{"compound": "SmAlO3", "space_group": "Pnma", "method": "HSEsol", "isotropic shear modulus [GPa]": 128, "isotropic Young's modulus [GPa]": 320, "isotropic Poisson's ratio": 0.244, "elastic constant C11 [GPa]": 317, "elastic constant C12 [GPa]": 113, "elastic constant C13 [GPa]": 126, "measured": "shear modulus = 123 GPa (perovskite, isotropic aggregate value)"}
{"compound": "zinc-blende beryllium telluride", "method": "r2SCANh", "isotropic shear modulus [GPa]": 43.7, "isotropic Young's modulus [GPa]": 106, "isotropic Poisson's ratio": 0.208, "elastic constant C11 [GPa]": 103, "elastic constant C12 [GPa]": 38.9, "elastic constant C13 [GPa]": 38.9, "measured": "BeTe (F-43m): C11 = 89 GPa (film, Raman frequencies of folded acoustic phonons)"}
{"compound": "nickel oxide (NiO)", "space_group": "Fm-3m", "method": "HSEsol", "isotropic shear modulus [GPa]": 113, "isotropic Young's modulus [GPa]": 293, "isotropic Poisson's ratio": 0.290, "elastic constant C11 [GPa]": 435, "elastic constant C12 [GPa]": 130, "elastic constant C13 [GPa]": 130, "measured": "shear modulus = 90.77 GPa (single crystal, 298 K), Young's modulus = 231.9 GPa (single crystal, 298 K), Poisson's ratio = 0.28 (single crystal, 298 K), C11 = 344.6 GPa (bunsenite, single crystal, 298 K), C12 = 125 GPa (NaCl-type, 296 K)"}
{"compound": "AlSb", "space_group": "F-43m", "method": "revPBE+D3", "isotropic shear modulus [GPa]": 29.7, "isotropic Young's modulus [GPa]": 75.8, "isotropic Poisson's ratio": 0.277, "elastic constant C11 [GPa]": 83.2, "elastic constant C12 [GPa]": 43.4, "elastic constant C13 [GPa]": 43.4, "measured": "shear modulus = 31.1 GPa (zincblende, isotropic polycrystal average), Young's modulus = 79.4 GPa (zincblende, isotropic polycrystal average), Poisson's ratio = 0.268 (isotropic average of measured elastic constants), C11 = 89.39 GPa (sphalerite, 300 K, ultrasonic wave propagation), C12 = 43.41 GPa (single crystal, 298 K)"}